Simulation summary

Mg2AuGe (space group P4/mmm) / r2SCAN meta-GGA / rigidity modulus: 14.5 GPa / modulus of elasticity: 40.8 GPa / ν: 0.41 / calculated density: 7.23 g/cm3 / bulk modulus B: 71.4 GPa / elastic anisotropy index Aᵁ: 3.4
ThV2O6 (space group C2/m) / r²SCAN+U / V quadrupolar coupling magnitude: 3.94 MHz / highest-frequency V NQR line: 0.836 MHz
CuScTe2 (space group R3m) / HSE06 + SOC / 300 K thermoelectric power (TEP) without doping: 186 μV K⁻¹ / 600 K thermoelectric power (TEP) without doping: 85 μV K⁻¹ / 900 K thermoelectric power (TEP) without doping: 51 μV K⁻¹
beta-Nb2N / r2SCAN meta-GGA / formation energy per atom: -1.05 eV per atom; vs measured: formation enthalpy -255.6 kJ/mol (298.15 K, combustion bomb calorimetry)
a-(La2O3)0.527(ZrO2)0.473 / r²SCAN+rVV10 (remark: a learned potential made the glass) / constant-volume specific heat (harmonic approximation, 100 K): 0.176 kJ/(kg K) / constant-volume specific heat (harmonic approximation, 150 K): 0.252 kJ/(kg K) / constant-volume specific heat (harmonic approximation, 200 K): 0.304 kJ/(kg K) / constant-volume specific heat (harmonic approximation, 250 K): 0.340 kJ/(kg K) / constant-volume specific heat (harmonic approximation, 300 K): 0.364 kJ/(kg K) / constant-volume specific heat (harmonic approximation, 400 K): 0.393 kJ/(kg K)
Nb2AuZn (space group P21/m) / r2SCAN meta-GGA / magnetic moment: 0.00 μ_B/atom
Na2Ca2F7 (space group P-4m2) / r²SCAN shifted to the HSE06 gap / RI at 589 nm (polarization ⊥ c): 1.40 / c-axis refractive index at 589 nm: 6.26
LiTlBr4 (space group I-4) / HSE06 hybrid DFT / calculated band gap: 2.83 eV
YbTaF7 (space group P21/m) / r2SCAN meta-GGA / formation energy per atom: -3.74 eV per atom
SrCuSF (space group P4/nmm), F_{S} center / r²SCAN with HSE06 band edges / (+/-) level relative to the valence band maximum: 1.40 eV / (+/-) level's depth below the conduction band minimum: 1.48 eV
CaRhO6Br (space group P312), -1.2% (0001) biaxial strain / HSE06+BSE / optical gap (lowest bright exciton): 2.124 eV
Y3NiGa3Sn2 (space group P-62m) / r2SCAN meta-GGA / elastic modulus c11: 100 GPa / elastic modulus c12: 58.8 GPa / elastic modulus c13: 48.6 GPa / elastic modulus c33: 151 GPa / elastic modulus c44: 59.2 GPa
a-Se-S-Ge-In (29 at.% S, 18 at.% Ge and 16 at.% In, balance Se) / r²SCAN+rVV10 (remark: a learned potential made the glass) / mass density (ρ): 4.18 g/cm3
Ta2VSi6 (space group C222) / r2SCAN meta-GGA / absorption cross section per unit volume of a small sphere in water from 400 to 700 nm: 7.3 μm²/μm³ / absorption cross section per unit volume of a small sphere in water from 700 to 1350 nm: 3.3 μm²/μm³
BaAg12 (space group C2/m), neutral Ag_{i} center, supercell size: 26 atoms / r²SCAN+SOC / near-Fermi-level density of states (DOS, window half-width ≈ 0.4 eV): 0.273 states/eV per atom
HfIrAl (space group Cmcm) / r2SCAN meta-GGA / rigidity modulus: 82.0 GPa / modulus of elasticity: 215 GPa / ν: 0.31 / calculated density: 13 g/cm3 / bulk modulus B: 187 GPa / elastic anisotropy index Aᵁ: 0.65